With HSE, we obtain for Li5GeN3 (No. 9) a calculated Eg of 4.0 eV. Measurements on unstrained C (graphite, P63/mmc) find a band gap of 0.0 eV (0 K). Calculations on graphite (C) (P63/mmc) (+1.5% shear strain between [1-100] and [11-20]) with HSE yield a calculated Eg of 0.0 eV. Calculations on HfTi2NbN4 (No. 187) (lattice fixed to that of HfZr2NbN4) with GGA-PBEsol yield a calculated Eg of 0.0 eV. With r²SCAN, we obtain for PbS2 (I4/mcm) (-1% biaxial strain in the (100) plane) a calculated Eg of 0.2 eV. Measurements on unstrained CdSe (sphalerite, F-43m) find a band gap of 1.7 eV (300 K, direct). Calculations on zincblende CdSe (No. 216) (+1.6% biaxial strain in (001), no Poisson relaxation) with HSE06@PBE yield a calculated Eg of 1.3 eV. Calculations on BiF5 (I4/mcm) with r2SCAN+D4 yield a calculated Eg of 0.0 eV. Experiment gives Cs2AgBiCl6 (Fm-3m) a band gap of 2.77 eV (elpasolite (double perovskite), powder, indirect). With DD-r2SCANH with spin-orbit coupling, we obtain for Cs2AgBiCl6 double perovskite a calculated Eg of 3.3 eV. Calculations on Rb2Au3Tl (No. 51) with HSEsol yield a calculated Eg of 0.0 eV. In the lab, LuVO4 (I41/amd) shows a band gap of 3.79 eV (normal-incidence reflectance maximum). With DD-r2SCANH with spin-orbit coupling, we obtain for zircon-type LuVO4 (No. 141) a calculated Eg of 5.5 eV. Measurements on BeTe (F-43m) find a band gap of 2.8 eV (indirect). With GLLB-SC, we obtain for BeTe (F-43m) a calculated Eg of 3.1 eV. In experiments on ZnS (F-43m), the band gap is 3.7 eV (295 K, optical transmission). With HSE, we obtain for zincblende ZnS a calculated Eg of 3.4 eV. Calculations on Na2CoInH6 (No. 225) with r²SCAN yield a calculated Eg of 0.2 eV.